Calculated properties

## La4Y3MgTe8 (R-3m)
r²SCAN+rVV10 results
interband part of Im ε(ω) at a photon energy of 0.5 eV: 28
interband part of Im ε(ω) at a photon energy of 0.75 eV: 11
interband part of Im ε(ω) at a photon energy of 1 eV: 5.3
interband part of Im ε(ω) at a photon energy of 1.25 eV: 3.4
interband part of Im ε(ω) at a photon energy of 1.5 eV: 3.5
interband part of Im ε(ω) at a photon energy of 2 eV: 3.8

## FeAu2 (I4/mmm)
r2SCAN meta-GGA results
interband part of Im ε(ω) at a photon energy of 3 eV: 8.4
interband part of Im ε(ω) at a photon energy of 5 eV: 6.7

## Mo2Mn4Al3C3 (C2/c)
r2SCAN meta-GGA results
(ρλ)_max (worst transport axis): 30.7 ×10⁻¹⁶ Ω m²
spin polarization of the current: 1 %

## SiO2 (P1), C substituting for O (site 3 of 8), 1 in 32
DFT (PBEsol) results
total spin moment per cell: 2 μB
maximum spin magnetic moment on a single atom: 1.000 μB

## Y6PtO12 (R-3), at T = 300 K
r2SCAN meta-GGA results
cubic anharmonicity of the forces at classical thermal amplitudes as a percentage of the harmonic term: 16
four-phonon scattering as a percentage of all scattering of heat-carrying phonons: 7
coherence contribution to lattice thermal conductivity in percent: 12

## Ba3LaS4 (P2/c), at T = 300 K
r²SCAN+rVV10 results
cubic anharmonicity of the forces at classical thermal amplitudes as a percentage of the harmonic term: 19
four-phonon scattering as a percentage of all scattering of heat-carrying phonons: 12
coherence contribution to lattice thermal conductivity in percent: 2

## Ca2PdSi (Amm2)
r2SCAN meta-GGA results
density of states at the Fermi energy: 0.54 per eV per atom

## Ti2V2C3 (C2/m)
r²SCAN+rVV10 results
magnetization M: 0.00 μB per atom

## V4GaC3 (P63/mmc), (10-12) facet
r2SCAN meta-GGA results
specific surface energy: 2.27 J/m²

## Pb4HgSTe4 (R3m)
rVV10 results
orientationally averaged effective hole mass (harmonic average): 0.180 m0

## Sr2ZnGeSi2 (P63/mmc)
r2SCAN meta-GGA results
mean atomic volume: 23.8 Å³/atom

## C8H14N4OS (P-1)
r²SCAN+rVV10 results
Vzz at the O nucleus: -15.2 ×10²¹ V/m²
(Vxx − Vyy)/Vzz at the O site: 0.21
size of the O NMR quadrupolar coupling CQ: 9.39 MHz
highest nuclear quadrupole resonance frequency of oxygen: 2.79 MHz
Vzz at the S nucleus: -21.7 ×10²¹ V/m²
(Vxx − Vyy)/Vzz at the S site: 0.90

## Zr6Sb2N (C2/m)
r2SCAN meta-GGA results
closest Zr–N contact distance: 2.29 Å
closest Zr–Sb contact distance: 2.89 Å

## Ta5Al3B (P63/mcm)
r2SCAN meta-GGA results
shear modulus: 138 GPa
tensile modulus: 336 GPa
Poisson ratio: 0.21
mass density: 11.8 g/cm³
inverse volume compressibility: 195 GPa
AU: 0.00

## Hf2TiN4 (I-42d)
r2SCAN meta-GGA results
E_form: -1.66 eV atom⁻¹

## a-In2O3-Ga2O3-Al2O3 (32 mol% Ga2O3 and 17 mol% Al2O3, balance In2O3)
r²SCAN+rVV10 results
remark: a learned potential made the glass; this method failed its lab check; its conductivities tend to be low
Allen-Feldman thermal conductivity at 100 K: 0.426 W m⁻¹ K⁻¹
Allen-Feldman thermal conductivity at 150 K: 0.566 W m⁻¹ K⁻¹
Allen-Feldman thermal conductivity at 200 K: 0.662 W m⁻¹ K⁻¹
Allen-Feldman thermal conductivity at 250 K: 0.729 W m⁻¹ K⁻¹
Allen-Feldman thermal conductivity at 400 K: 0.834 W m⁻¹ K⁻¹
Allen-Feldman thermal conductivity at 500 K: 0.866 W m⁻¹ K⁻¹

## Sc8AlInBi2N4 (Imm2), (001) biaxial strain, ε = +1%
r2SCAN meta-GGA results
a: 3.354 Å
b: 29.12 Å
length of lattice vector c: 5.706 Å
mass density: 5.812 g/cm³
nearest-neighbor distance averaged over all atoms: 2.450 Å
shortest bond length from In to its first coordination sphere: 3.114 Å

## KV(CO3)2 (P-1)
r²SCAN+U results
energy above the convex hull: 0.0 meV/atom
mass density: 2.86 g/cm³

## Rb2Sn2Ge2O7 (P-3m1)
r2SCAN meta-GGA results
n(Rb 4p) per atom summed over filled states: 6.0
mean energy of the filled rubidium 4p states measured from the valence band edge: -9.68 eV
n(Sn 5s) per atom summed over filled states: 1.5
mean energy of the filled tin 5s states measured from the valence band edge: -3.92 eV
n(Sn 5p) per atom summed over filled states: 1.3
mean energy of the filled tin 5p states measured from the valence band edge: -2.66 eV

## RhPd12Pt3 (P4/mmm)
r2SCAN meta-GGA results
n(Rh 4d) per atom summed over filled states: 8.1
band center ε_4d − EF of occupied Rh states: -2.45 eV
n(Pd 4d) per atom summed over filled states: 9.2
band center ε_4d − EF of occupied Pd states: -2.73 eV
n(Pt 5d) per atom summed over filled states: 9.0
band center ε_5d − EF of occupied Pt states: -2.94 eV

## CaRu2Si2 (I4/mmm)
anisotropic Eliashberg theory in r²SCAN results
Tc within anisotropic Migdal-Eliashberg theory at the r2SCAN level: 0.0 K

## CuAu-I-type MnPd, (001) biaxial strain, ε = +0.5%
LAK results
density of electronic states g(E) within roughly 0.4 eV on either side of the Fermi level: 0.303 states/eV per atom
maximum spin magnetic moment on a single atom: 4.143 μB
lab value: unstrained MnPd (CuAuI type, P4/mmm): ordered moment = 4.4 μB (for Mn, 298 K, neutron diffraction)

## ZnAg2SiTe4 (I-42m)
r2SCAN meta-GGA results
effective mass of electrons: 0.09 m0

## Zr3Ni3Sb4 (I-43d)
r2SCAN meta-GGA results
mean atomic volume: 18.8 Å³/atom
lab value: volume = 18.60 Å³/atom (295 K, diffraction)

## Ba2Pd4Bi3Sb (P-4m2)
r²SCAN+rVV10 results
(ρλ)_max (worst transport axis): 68.2 ×10⁻¹⁶ Ω m²

## MgPtAl3 (P21/m)
r2SCAN meta-GGA results
reflectivity (450 nm): 65 %
reflectivity (550 nm): 63 %
reflectivity (633 nm): 66 %
reflectivity (650 nm): 67 %

## Fe7Pt6 (R-3m)
r2SCAN meta-GGA results
ωp: 4.23 eV
r.m.s. Fermi speed: 4.22 ×10⁵ m/s
ρ·λ: 14.7 ×10⁻¹⁶ Ω m²
ħω_p,min: 3.71 eV
largest intraband plasma frequency: 4.46 eV
product of resistivity and electron mean free path along the most favourable axis: 12.8 ×10⁻¹⁶ Ω m²

## La5Ag4Zn (P4/mmm), (100) facet, Ag4Zn termination above 5 La
r2SCAN meta-GGA results
workfunction: 4.03 eV

## CuCdAlS3 (Cm)
DFT (PBEsol) results
VRH shear modulus G: 27.20 GPa
Young's modulus (Voigt–Reuss–Hill average): 73.11 GPa
νH: 0.344
speed of sound (longitudinal, polycrystalline): 5.263 km/s
aggregate shear-wave velocity VS: 2.566 km/s

## Ag2MgSnS4 (I-4), Ag 3d core level, reference: silver, in space group 225
r2SCAN meta-GGA results
EB measured from E_VBM: 367.14 eV
core-level binding energy shift: -1.16 eV
core-level binding energy shift due to initial-state effects: -2.15 eV
screening correction to the initial-state core-level shift: 0.99 eV

## TiPd5In2 (I4/mmm)
r2SCAN meta-GGA results
Vzz at the Ti nucleus: -0.35 ×10²¹ V/m²
(Vxx − Vyy)/Vzz at the Ti site: 0.00
size of the Ti NMR quadrupolar coupling CQ: 2.08 MHz
highest nuclear quadrupole resonance frequency of titanium: 0.446 MHz
Vzz at the In nucleus: -7.13 ×10²¹ V/m²
(Vxx − Vyy)/Vzz at the In site: 0.00

## Mg6SnPbNF (F-43m)
DFT (PBEsol) results
speed of sound (longitudinal, polycrystalline): 4.706 km/s
aggregate shear-wave velocity VS: 2.643 km/s
θD^el: 336.7 K